Simulation summary

With r²SCAN, we obtain for cubic GdPb3 in Pm-3m an energy above the convex hull of 3 meV per atom, a cohesion energy of 3.50 eV/atom, a DOS(E_F) of 0.70 per eV per atom, an unrenormalised electronic heat capacity coefficient of 6.56 mJ/(mol K²), a theoretical density of 11.23 g/cm^3 and a formation energy per atom including spin-orbit coupling of -0.414 eV/atom. When it is measured, the formation enthalpy is -180 kJ/mol (a preliminary result, at room temperature, by direct calorimetry).

Calculations on orthorhombic La2AuSe in Cmcm with r2SCAN+rVV10 yield an energy above the convex hull of 39 meV per atom, a cohesion energy of 5.28 eV/atom, a DOS(E_F) of 0.58 per eV per atom, an unrenormalised electronic heat capacity coefficient of 5.44 mJ/(mol K²), a theoretical density of 8.20 g/cm^3 and a formation energy per atom including spin-orbit coupling of -1.547 eV/atom.